Computed values

Within revPBE, cadmium phosphide (CdP2) (I4_122) (in the unit cell of CdAs2) is found to have a theoretical direct band gap of 1.160 eV. When unstrained CdP2 (P43212) is measured, the band gap is 2.02 eV (single crystal, 293 K).
Within PBEsol+DMFT at 600 K with a fixed double counting, copper cobalt sulfide (CuCo3S4) (I-42m) (double counting: fixed, kelvin: 600) is found to have a DMFT magnetic-ion character of the band-edge states (lesser of the two edge values, 0 if there is no gap or a broad band defines it) of 0.0 % and a mean persistent Co moment (DMFT) of 1.4 μ_B.